Computed values

According to DFT (LDA), AlScN2 in P3m1, #156 (at 10 GPa) has a volume of 11 Å³/atom.
According to DFT-r2SCAN, Cu4ScInAl2S4Se4 in C2 (-1% biaxial strain in the (100) plane) has a volume of 21 Å³/atom.
At the r2SCAN+U level, KFeO2 in Pbca shows a volume of 16 Å³/atom. In experiments on it, the volume is 15.55 Å³/atom (diffraction).
According to SevenNet-0 (machine-learned potential), ilmenite TiNiO3 in R-3, #148 has a volume of 10 Å³/atom. Experiment gives TiNiO3 (R-3) a volume of 10.08 Å³/atom (diffraction).
At the DFT-r2SCAN level, Ga12RuSc4 in Im-3m, #229 shows a volume of 17 Å³/atom.
At the r2SCAN+U level, Mo2PaZnO8 in I-4, #82 shows a volume of 11 Å³/atom.
According to optB88-vdW, GaIn5AsPSb4 in Cm, #8 has a volume of 33 Å³/atom.
According to DFT-PBEsol, NiCaN in P4/mmm, #123 (+1.6% uniaxial strain along [001]) has a volume of 15 Å³/atom. In experiments on unstrained NiCaN (P42/mmc), the volume is 14.98 Å³/atom (diffraction).